DFT results

Experiment gives YN (Fm-3m) a smallest direct gap of 1.45 eV (powder, optical absorption edge) and a density of 5.89 g/cm³ (X-ray density).
Q: What does HSEsol give for B1 yttrium nitride?
A: The calculated minimum direct energy gap is 1.41 eV, the volumetric mass density is 5.99 g/cm³ and the formation energy ΔE_cp relative to the most competing phases is -321 meV per atom.